DFT results

We ran HSE06 on Cs3NiO2 (P42/mnm) and found that its computed VBM–CBM gap is 2.35 eV.
When KAg$_2$TlSe$_2$ (P$\bar{3}$m1) is calculated with TPSSh, the computed VBM–CBM gap is 0.70 eV.
We ran GW (G₀W₀@r²SCAN) on Na7SbO6 (R3) and found that its computed VBM–CBM gap is 4.21 eV.
When CuSbTe (C2/m) is calculated with HSE06, the computed VBM–CBM gap is 0.11 eV.
When RbCO$_2$F (P2$_1$/c) is calculated with HSE06, the computed VBM–CBM gap is 7.24 eV.
We ran r²SCANh on Mg$_4$TeSe$_2$S (P$\bar{4}$m2) and found that its computed VBM–CBM gap is 3.08 eV.
Experiment gives Ba2BiTaO6 (R-3) a band gap of 3.2 eV (film, 40 nm, optical absorption). When Ba2BiTaO6 (C2/m) (+0.75% uniaxial strain along [001]) is calculated with GW (G₀W₀@HSE06), the computed VBM–CBM gap is 3.78 eV.
We ran QSGW on ZnHfN$_2$ (I$\bar{4}$2d) (+2.4% biaxial strain in the (001) plane) and found that its computed VBM–CBM gap is 3.77 eV.
When HfMo2SiC4 (P3m1) is calculated with r²SCAN+SOC, the computed VBM–CBM gap is 0.00 eV.
We ran r2SCAN on K5Ni3N3 (P-62m) and found that its computed VBM–CBM gap is 0.00 eV.
We ran r2SCAN on In$_2$Hf$_2$O$_7$ (C2/m) and found that its computed VBM–CBM gap is 3.24 eV.
When LiHgSeI (R3m) is calculated with HSE06, the computed VBM–CBM gap is 0.92 eV.
We ran r²SCAN+SOC on hafnium sesquioxide (C2/m) and found that its computed VBM–CBM gap is 0.00 eV.
When Bi$_2$Mg$_9$O$_9$ (Cmme) is calculated with HSE06, the computed VBM–CBM gap is 0.00 eV.
When Dion–Jacobson RbSr$_2$Nb$_3$O$_{10}$ is calculated with HSE06, the computed VBM–CBM gap is 2.91 eV.
We ran HSE06 on La2AgAlSe5 (Cmc21) and found that its computed VBM–CBM gap is 1.86 eV.
We ran r2SCAN on Tm4Ni2InGe4 (C2/m) (remark: 4f levels left out) and found that its computed VBM–CBM gap is 0.00 eV.
When Nd2Fe2O3Se2 (I4/mmm) is calculated with HSE06 (remark: 4f levels left out), the computed VBM–CBM gap is 2.97 eV.
When ZnNi$_9$O$_{10}$ (P$\bar{1}$) is calculated with HSE06, the computed VBM–CBM gap is 4.18 eV.
We ran HSE06 on Cs2K2HgAs2 (R-3m) and found that its computed VBM–CBM gap is 1.30 eV.
We ran HSE06 on HfRu$_3$C (Pm$\bar{3}$m) (+1.6% biaxial strain in the (110) plane) and found that its computed VBM–CBM gap is 0.00 eV.
When Ti3Mn2Fe (P4/mmm) (+3% biaxial strain in the (001) plane, other dimensions held) is calculated with PBEsol+SOC, the computed VBM–CBM gap is 0.00 eV.
Experiment gives ZnP2 (P43212) a band gap of 2.14 eV (300 K, indirect absorption edge). We ran HSE06 on α-zinc diphosphide (P4$_3$2$_1$2) and found that its computed VBM–CBM gap is 2.16 eV.
We ran HSE06 on C$_7$H$_7$Cl$_2$NO$_2$S (P$\bar{1}$) and found that its computed VBM–CBM gap is 4.59 eV.